Computed values

When Zr6CN5 (P-31m) is calculated with DFT-HSE06, the computed band gap is 0.00 eV.
We ran r2SCAN+rVV10 on CsNaHgCl4 (P21/m) and found that its quadrupole coupling size (Na) is 1.81 MHz and its highest NQR line (Na) is 0.941 MHz.
We ran r2SCAN+SOC on holes in Ba2Nb2O7 (Cmc21) and found that its Seebeck coefficient at 900 K (doping 1e+18 per cm³) is 786 μV/K, its Seebeck coefficient at 900 K (doping 1e+19 per cm³) is 587 μV/K, its Seebeck coefficient at 900 K (doping 1e+20 per cm³) is 388 μV/K and its Seebeck coefficient at 900 K (doping 1e+21 per cm³) is 184 μV/K.
We ran HISS on Zn₂GaSn (No. 51) (remark: doubtful) and found that its density of states within about 0.2 eV of the Fermi level is 0.266 states/eV per atom.
We ran DFT-r2SCAN on yttrium vanadate (No. 141) and found that its shear modulus (Hill average) is 53.35 GPa, its Young's modulus (Hill average) is 142.1 GPa, its elastic constant C11 is 254.5 GPa, its elastic constant C12 is 50.51 GPa, its elastic constant C13 is 88.70 GPa and its elastic constant C33 is 319.1 GPa. In experiments on it, the Young's modulus is 133 GPa, the C11 is 244.5 GPa (zircon, 300 K, ultrasonic), the C12 is 48.9 GPa, the C13 is 81.2 GPa and the C33 is 313.7 GPa (zircon, 300 K, ultrasonic).
We ran DFT-r2SCAN on Sc₅RuAg₄ (No. 123) and found that its absorption of a small sphere in water (400 to 700 nm) is 23 μm²/μm³ and its absorption of a small sphere in water (700 to 1350 nm) is 9.2 μm²/μm³.
We ran r2SCAN+U+rVV10 on TlBiCo₂Cl₈ (No. 148) and found that its electron density of states mass is 14 m_e, its effective density of conduction states at 300 K is 1.3e+21 per cm³, its distance to the next conduction band of its spin is 0.14 eV, its hole mass is 11 m_e, its hole density of states mass is 17 m_e and its effective density of valence states at 300 K is 1.8e+21 per cm³.
We ran DFT-r2SCAN on Li₂Nb₂OsIrGa₂ (No. 115) and found that its states at the Fermi level is 0.56 per eV per atom.